Calculations on Ir$_{2}$CaGe$_{2}$ in No. 139 with DFT (r2SCAN) yield a phonon-limited resistivity at 300 K along the most conductive direction (r2SCAN) of 10.76 μΩ cm.
Calculations on AgSnSb in P213 with DFT (PBEsol) yield a mass density of 7.79 g/cc and an electronic density of states at the Fermi level N(E$_{F}$) of 0.45 per eV per atom.
Calculations on HfNb$_{2}$CN$_{2}$ in No. 139 with DFT (PBEsol) (remark: without LO-TO splitting) yield a highest-frequency Γ mode without LO–TO splitting of 629 cm-1.
As measured, CrTlS2 (R3m) has a volume of 19.80 Å³/atom (diffraction). With r²SCAN+rVV10, we obtain for CrTlS$_{2}$ in No. 160 an atomic volume of 20.4 Å³ per atom.
With WC, we obtain for Ge2Bi2SeTe4 in Cm (+3% biaxial strain in the (001) plane, other dimensions held) a calculated min. direct gap of 0.251 eV.
Calculations on PbGeTe$_{2}$ in No. 160 with r²SCAN+rVV10 yield a wavenumber of the softest optical phonon of 38 cm-1 and a wavenumber of the highest vibrational mode at the Brillouin zone center with TO–LO splitting of 154 cm-1.
Calculations on PtPdTe$_{4}$ in No. 10 with r²SCAN+rVV10 yield a net spin moment of 0.00 Bohr magnetons per atom.
With r²SCAN+rVV10, we obtain for Ag$_{5}$BrF$_{4}$ in No. 166 an enthalpy of formation of -1.02 eV/atom.
With DFT (PBE), we obtain for Lu$_{2}$Cs$_{3}$Br$_{9}$ in No. 164 a mass density of 4.46 g/cc and an E$_{coh}$ per atom of 3.50 eV/atom.
With DFT (LDA), we obtain for a sheet of VS$_{2}$ (vanadium disulfide) in No. 166 (2 monolayers) a cleavage energy of 0.39 J/m2.
With DFT (r2SCAN), we obtain for FeMn$_{2}$V$_{2}$B$_{2}$ in No. 59 an atomic volume of 10.7 Å³ per atom.
With DFT (r2SCAN), we obtain for Ta$_{8}$Hf in No. 139 (wavelength: 885, thickness: 10) a CIELAB chroma of 14, an α$_{sol}$ (flat surface) of 32 %, a visible light transmittance of a 10 nm thick film of 46 % and a hyperbolic bandwidth of 0.00 eV.
Calculations on rock-salt scandium arsenide in No. 225 with a learned potential, quasi-harmonic to first order, on a structure that the potential relaxed and DFT didn't yield an average linear thermal expansion coefficient at 300 K (machine-learning potential) of 9.1 ×10⁻⁶ K⁻¹, a mean α$_{L}$ (ML potential, 300–1000 K) of 9.7 ×10⁻⁶ K⁻¹, a Grüneisen parameter γ at 300 K (MLIP) of 1.37, a thermal pressure coefficient αK_T at 300 K (MLIP) of 2.60 MPa/K, a linear thermal expansion coefficient along the a axis at 300 K from a machine-learning potential of 9.1 ×10⁻⁶ K⁻¹ and a linear thermal expansivity parallel to b at T = 300 K (machine-learned force field) of 9.1 ×10⁻⁶ K⁻¹.
Calculations on LaTl$_{2}$CsF$_{6}$ in No. 164 with hybrid DFT (HSE06) yield a calculated E$_{gap}$ of 5.20 eV.
With PBEsol+D3(BJ), we obtain for PbSn$_{2}$Si in No. 25 (+1.5% (001) biaxial strain) a calculated E$_{gap}$ of 0.00 eV.
With r²SCAN, for the best-conducting or the mean polarisation, we obtain for Pd$_{2}$Sb$_{2}$S$_{5}$ in No. 164 an E$_{pl}$ of the lowest plasmon mode (best-conducting or average polarization) of 8.88 eV.